Measured properties

Q: What volume of the conventional unit cell has been measured for Ti5Sn3 (D8_8, P63/mcm, 16 atoms per cell)?
A: 305.9 Å³.

Q: What volume of the conventional unit cell has been measured for In2ZnSe4 (defect zincblende, MgIn2Te4 type, I-42m, Z = 2)?
A: 373.2 Å³.

Q: What volume of the conventional unit cell has been measured for Y2O2Bi (ThCr2Si2 type, I4/mmm, Z = 2, polycrystal, nominal O content x = 2.0, excess interstitial O, powder XRD Rietveld)?
A: 199.2 Å³.

Q: What volume of the conventional unit cell has been measured for CaReH4ClO6 (Cmcm, 52 atoms per cell, 85 K, diffraction)?
A: 660 Å³.

Task: give the experimental result for Ga3Nb (D022, I4/mmm, 8 atoms per cell).
Answer: volume of the conventional unit cell 124.5 Å³

Q: What volume of the conventional unit cell has been measured for C7H10N2O2 (P-1, 42 atoms per cell, 293 K, diffraction)?
A: 406.3 Å³.

Task: give the experimental result for YH6S2NO9 (P21/c, Z = 4, 296 K, diffraction).
Answer: volume of the conventional unit cell 765.7 Å³

Q: What volume of the conventional unit cell has been measured for Cu2HgSnTe4 (stannite, I-42m, Z = 2, 300 K)?
A: 470 Å³.